When RuCo2Pt2Al5 in Amm2 is calculated with r2SCAN+rVV10 (remark: doubtful: it includes the strain energy of another functional's geometry), the formation energy is -0.8 eV per atom.

We ran HSE06+D3(BJ) on HfPtS6Zr in P3m1 (remark: doubtful: it includes the strain energy of another functional's geometry) and found that its formation energy is -1.4 eV per atom.

We ran r2SCAN meta-GGA on TaMn4Cu27 in R3m (remark: the magnetic order is undecided) and found that its magnetic moment is 0.0 μB per atom.

We ran r2SCAN+rVV10 with HSE06 band edges on Ni on Cd's site in zinc-blende CdTe in F-43m (in the growth that favours it most) (remark: further charges may be stable) and found that its formation energy with Fermi level at valence band top (charge +1) is 0.95 eV, its formation energy with Fermi level at valence band top (charge 0) is 0.83 eV, its formation energy with Fermi level at valence band top (charge -1) is 1.99 eV and its formation energy with Fermi level at valence band top (charge -2) is 4.11 eV.

We ran r2SCAN meta-GGA on NbO3Sr in Cmcm and found that its volume is 14 Å³ per atom. Experiment gives NbO3Sr (Pnma) a volume of 13.07 Å³/atom (diffraction).

We ran DFT (PBEsol) on gallium tantalate in C2/m and found that its bulk modulus is 189 GPa.

We ran r2SCAN + SOC on Nb2Se9 in P-1 (remark: The undoped crystal's own electrons and holes change the coefficient by 10 μV/K or more up to 10¹⁸ per cm³ at 600 K and up to 10¹⁹ at 900 K, and the second set's often at heavier doping and lower temperature too. Those values, of which some even have their sign reversed, hang on the gap, and on giving electrons and holes the same relaxation time. r2SCAN usually makes a gap too narrow. HSE06 gives these bands a gap of 1.48 eV) and found that its undoped conductivity over relaxation time (best conducting, 600 K) is 0.0037 ×10¹⁸ per Ω m s, its undoped conductivity over relaxation time (best conducting, 900 K) is 0.11 ×10¹⁸ per Ω m s, its undoped conductivity over relaxation time (second, 600 K) is 0.0012 ×10¹⁸ per Ω m s, its undoped conductivity over relaxation time (second, 900 K) is 0.029 ×10¹⁸ per Ω m s, its undoped conductivity over relaxation time (third, 600 K) is 0.00069 ×10¹⁸ per Ω m s and its undoped conductivity over relaxation time (third, 900 K) is 0.018 ×10¹⁸ per Ω m s.

We ran r2SCAN meta-GGA on Au2Ga2MgZn2 in C2/m and found that its elastic constant (C44) is 13.5 GPa, its elastic constant (C55) is 14.8 GPa, its elastic constant (C66) is 25.5 GPa, its elastic constant (C15) is 8.4 GPa, its elastic constant (C25) is -9.3 GPa and its elastic constant (C35) is 0.0 GPa.

When MnO9S3 in Cc is calculated with r2SCAN+U, the Neel temperature is 5.0 K, the mean field temperature is 7.2 K, the Curie Weiss temperature is -7.3 K, the magnon bandwidth is 0.75 meV, the fastest magnon speed is 0.42 km/s and the slowest magnon speed is 0.30 km/s.

We ran r2SCAN+rVV10 on C2H3KN8O2 in P-1 and found that its mean Bader charge (K) is 0.89 e, its mean Bader charge (C) is 1.65 e, its mean Bader charge (O) is -0.59 e, its mean Bader charge (N) is -0.57 e and its mean Bader charge (H) is 0.53 e.

We ran r2SCAN meta-GGA on AlCoGaRu in F-43m and found that its nearest neighbours (Co–Al) is 2.53 Å, its nearest neighbours (Co–Ga) is 2.53 Å and its nearest neighbours (Ru–Ga) is 2.53 Å.

We ran r2SCAN + SOC on Be2CuGaTe4 in I-42m (remark: The undoped crystal's own electrons and holes change the coefficient by 10 μV/K or more up to 10¹⁸ per cm³ at 900 K, and the second set's often at heavier doping and lower temperature too. Those values hang on the gap, and on giving electrons and holes the same relaxation time. r2SCAN usually makes a gap too narrow. HSE06 gives these bands a gap of 1.37 eV) and found that its undoped Seebeck coefficient (a, 600 K) is 28 μV/K, its undoped Seebeck coefficient (a, 900 K) is 31 μV/K, its undoped Seebeck coefficient (c, 600 K) is -177 μV/K and its undoped Seebeck coefficient (c, 900 K) is -102 μV/K.

When chromium antimony triselenide in Pnma is calculated with r2SCAN+rVV10, the energy above hull is 0.0 meV/atom, the cohesive energy is 3.52 eV/atom, the density is 5.80 g/cm³ and the formation energy with spin-orbit coupling is -0.581 eV/atom.

When N2Sc3Zn in P63/mmc is calculated with r2SCAN meta-GGA, the largest atomic moment is 0.03 μB, the magnetisation is 0.02 T and the size of the spin polarisation at Fermi level is 27 %.

When Cd7Te8Zn in F-43m is calculated with r2SCAN+rVV10 with HSE06 band edges, the p type limit above valence band is -0.24 eV and the n type limit below conduction band is -0.16 eV.

We ran r2SCAN meta-GGA on AgCdLaP2 in P3m1 and found that its formation energy is -0.8 eV per atom.

We ran HSE06 hybrid DFT on Cu2F2H3KO8P2 in C2/m and found that its sizes of the largest moments within atomic spheres (Cu) is 0.79 μB.

When tetrataenite (FeNi) is calculated with r2SCAN meta-GGA (remark: not the ground state), the density of states within about 0.4 eV of the Fermi level is 0.820 states/eV per atom, the spin polarisation near the Fermi level is 0.58 % and the largest spin moment on one atom is 2.945 μB. As measured, FeNi (alloy, Fm-3m) has an ordered moment of 2.6 μB (for Fe, neutron diffuse scattering).

We ran HSE06 hybrid DFT on Cs4Sb2Zn in R-3m (on the lattice of Fr4ZnSb2) and found that its lowest optical phonon at the zone centre (negative if imaginary) is 20.35 cm⁻¹.

We ran r2SCAN meta-GGA on HoCuPb in P63/mmc and found that its nearest neighbours (Cu–Pb) is 2.62 Å and its nearest neighbours (Ho–Cu) is 3.21 Å.

When hcp Ag in P63/mmc is calculated with PBEsol+D3(BJ), the volume is 16 Å³ per atom. In experiments on Ag (P63/mmc), the volume is 17.81 Å³/atom (diffraction).

When Li3NdPm2Te6 in C2/m is calculated with r2SCAN+rVV10 (remark: 4f levels left out), the energy above hull is 0.0 meV/atom, the density is 5.66 g/cm³ and the formation energy with spin-orbit coupling is -1.516 eV/atom.

We ran AM05 on K2NiF4-type rubidium tetrafluorozincate and found that its volume is 17 Å³ per atom.

When Bi4Po2O9Br2 in P4mm is calculated with r2SCAN+rVV10, the mean Bader basin volume (Bi) is 18.1 Å³, the mean Bader basin volume (Po) is 18.5 Å³, the mean Bader basin volume (O) is 12.6 Å³ and the mean Bader basin volume (Br) is 33.4 Å³.